{"formula": "V₃B₄", "sg": "Immm", "xc": "PBEsol+DMFT", "Sommerfeld coefficient γ [mJ/(mol K²)]": 7.875}
{"formula": "Ni₃In", "sg": "Pm3̄m", "case": "shear strain of +5.4% between the [110] and [001] directions", "xc": "PBEsol+DMFT", "Sommerfeld coefficient γ [mJ/(mol K²)]": 26.032, "lab value": "Ni3In (P63/mmc): Sommerfeld coefficient = 51.6 mJ/(mol K²) (with the phonons' share taken from Ni₃Sn, at a low temperature, from the heat capacity, on a sintered polycrystal)"}
{"formula": "TiPtAu(001) surface", "sg": "P4/nmm", "case": "8.5 Å slab", "xc": "PBEsol+DMFT", "Sommerfeld coefficient γ [mJ/(mol K²)]": 10.332}
{"formula": "TaRh₃(0001) surface", "sg": "P6₃/mmc", "case": "4.4 Å slab", "xc": "PBEsol+DMFT", "Sommerfeld coefficient γ [mJ/(mol K²)]": 16.108}